| crystal | space group | case | method | remark | result | experiment |
|---|---|---|---|---|---|---|
| TlPbCr₃Se₆ | C2 | - | r²SCAN fit to orders | - | magnon bandwidth from energy mapping 78 meV; Curie-Weiss temperature from energy mapping 299 K | - |
| LiAuSb | F-43m | pH: 7 | a Pourbaix diagram (r²SCAN, with tabulated energies of ions and oxides) | - | energy above the Pourbaix hull at pH = 7 and E = 1.23 V 2.46 eV atom⁻¹; fraction of non-O, non-H atoms dissolved or released as gas at pH 7 and 1.23 V 67 %; V(O-containing solid products)/V(parent) at pH 7, E = 1.23 V 0.0 | - |
| ZrTiCuAs | P4/nmm | - | DFT (r2SCAN) | - | heat of formation -0.57 eV atom⁻¹ | - |
| Ba₂BeAs₂ | Ibam | - | DFT (r2SCAN) | - | calculated density 4.99 g/cc; cohesive energy 3.82 eV atom⁻¹ | - |
| K5Co2S6 | Cm | - | DFT (r2SCAN) | - | calculated density 2.26 g/cc; formation energy with respect to competing phases 32 meV atom⁻¹; cohesive energy 3.40 eV atom⁻¹ | - |
| Tl2TaMoS4 | P-6m2 | - | rev-vdW-DF2 | - | calculated density 7.74 g/cc; formation energy with respect to competing phases 35 meV atom⁻¹; DOS at the Fermi level 0.25 per eV per atom | - |
| TiGe | P6₃/mmc | - | DFT-PBEsol | - | density of states within about 0.2 eV of the Fermi energy 0.270 states/eV per atom; mean carrier speed at the Fermi energy 3.166 10⁵ m/s | - |
| B2 RuGa | Pm-3m | +2% (110) biaxial strain | PET-MAD-S 1.6 (machine-learned potential) | - | volume 13.8 Å³/atom | unstrained RuGa (Pm-3m): volume = 13.64 Å³/atom (diffraction) |
| BaAg₃Sn | I4mm | - | DFT (r2SCAN) | - | calculated density 7.37 g/cc; cohesive energy 3.07 eV atom⁻¹; DOS at the Fermi level 0.36 per eV per atom | - |
| Na₂TlPb | Fm-3m | - | DFT (r2SCAN) | - | volume 27.2 Å³/atom | - |
| TiTaNbAl₅ | P4/mmm | - | DFT (r2SCAN) | - | lattice parameter a 3.945 Å; length of lattice vector c 8.285 Å; calculated density 5.881 g/cc; ⟨dNN⟩ 2.790 Å | - |
| zirconium tungstate (ZrW₂O₈) | P-3m1 | - | hybrid DFT (HSE06) | - | calculated band gap 5.03 eV | ZrW2O8 (P213): band gap = 4.0 eV (powder) |
| Ge2SiN4 | Pm | Al substituting for Ge (site 2 of 4), 1 in 8 | r²SCAN+rVV10 | doubtful: it includes the strain energy of another functional's geometry | energy of substitution -1.29 eV | - |
| body-centered tetragonal indium | - | +1.5% (001) biaxial strain, out-of-plane dimension fixed | DFT-PBEsol | - | ρab (phonon-limited, 300 K) 9.373 μΩ-cm; phonon-induced electrical resistivity in the c direction at 300 K 9.753 μΩ-cm; electron-phonon mass enhancement parameter λ 1.081; electron mean free path at 300 K 7.962 nm | unstrained In (I4/mmm): resistivity = 8.33 μΩ cm (in the basal plane, 298 K), electron–phonon coupling constant = 0.81 (empirical, from tunnelling, Tc and specific heat); unstrained In (tetragonal, I4/mmm): resistivity = 8 μΩ cm (single crystal, along c, 298 K) |
| Sr2Nb2O7 | Cmc21 | - | LDA, at 0 K, by one route | - | spontaneous polarization 21.2 μC/cm² | spontaneous polarisation = 9 μC/cm² (298 K) |
| A15 Ta₃Sn(2 1 1) surface | - | - | DFT (r2SCAN) | - | surface energy per unit area 2.04 J/m^2 | - |
| ScMgCd₂ | Fm-3m | - | DFT (r2SCAN) | - | heat of formation -0.28 eV atom⁻¹ | - |
| Sr₂Mn₂CuSb₄ | P4mm | - | DFT (r2SCAN) | - | calculated density 5.94 g/cc; formation energy with respect to competing phases 46 meV atom⁻¹; cohesive energy 3.32 eV atom⁻¹; DOS at the Fermi level 0.33 per eV per atom | - |
| β-zirconium nitride chloride | - | - | the Bethe-Salpeter equation (on r²SCAN's bands) | - | Bethe-Salpeter binding energy Eb of the first singlet exciton 0.425 eV; singlet–triplet energy gap ΔEST 41.0 meV | - |
| Fe₃Ni₃Si₂ | R3m | - | DFT (r2SCAN) | - | volume 11.1 Å³/atom | - |
| 4H-silicon carbide | - | P63mc symmetry prior to optimization | PET-OMat-S (machine-learned potential) | - | relative energy E_rel (reference: R3m structure) 3.02 meV atom⁻¹ | - |
| Li₈Ba | P-3m1 | - | DFT (r2SCAN) | - | ω_max(Γ) without LO-TO splitting 322 cm⁻¹; lowest optical phonon frequency 57 cm⁻¹; frequency of Ba vibrating in phase with its periodic images 46 cm⁻¹ | - |
| Cs₂Mn₂AsN | P4mm | - | DFT (r2SCAN) | - | heat of formation -0.40 eV atom⁻¹ | - |
| WMoB | P3m1 | - | PET-OMat-S (machine-learned potential) | - | elastic constant C44 123.3 GPa; Poisson's ratio (Voigt–Reuss–Hill average) 0.295; longitudinal acoustic velocity (polycrystalline average) 5.865 km s⁻¹; transverse wave speed cT in a polycrystalline solid 3.162 km s⁻¹; Debye temperature from elastic constants 447.1 K | - |